First-principles data

Sc$_{4}$GaS$_{2}$ [Cmcm] was studied in r2SCAN meta-GGA, where its E$_{f}$ equals -1.5 eV atom⁻¹. Li$_{4}$BaSrCaSi$_{2}$N$_{6}$ [C2] was studied in an estimate of Ce³⁺'s light (PBEsol ΔSCF and a learned potential's force constants, scaled to measurement), where its estimated Ce³⁺ 5d→4f emission energy equals 2.02 eV. Tl$_{4}$CeU$_{3}$S$_{12}$ [Im$\bar{3}$m] was studied in r2SCAN+rVV10, where its calculated energy band gap equals 0.6 eV. Within DFT (PBEsol), Sn$_{3}$PO$_{4}$F$_{3}$ [R3] (remark: without LO-TO splitting) is found to have an ω$_{max}$(Γ) of 1025 1/cm. When it is measured, the highest zone-centre phonon is 1058 cm⁻¹ (powder, FTIR absorption in KBr). Within DFT (PBEsol), CdSbP [C2] (+1% axial strain in the [100] direction) is found to have a strain energy per atom of 0.416 meV atom⁻¹ and a σ$_{uniaxial}$ (tensile > 0) of 0.516 GPa. Bi substituting for Sn (next to 3 S and 3 Se) in Sn3PtS4Se4 [Pm] (1 in 6) was studied in PET-OMat-S+D3(BJ) (machine-learned potential), where its substitution energy equals 1.3 eV. CaHf(PO$_{4}$)$_{2}$ [C2/m] was studied in r2SCAN meta-GGA, where its Pugh ratio (K/G) equals 1.46, its speed of longitudinal sound waves equals 5.66 km s⁻¹, its transverse speed of sound equals 3.39 km s⁻¹, its v$_{m}$ equals 3.75 km s⁻¹, its Debye temperature T$_{D}$ equals 474 K and its amorphous limit of the lattice thermal conductivity equals 1.2 W/m-K. Within r2SCAN meta-GGA, Y4N2Te2S [C2/m] is found to have an elastic stiffness constant C$_{46}$ of -13.4 GPa.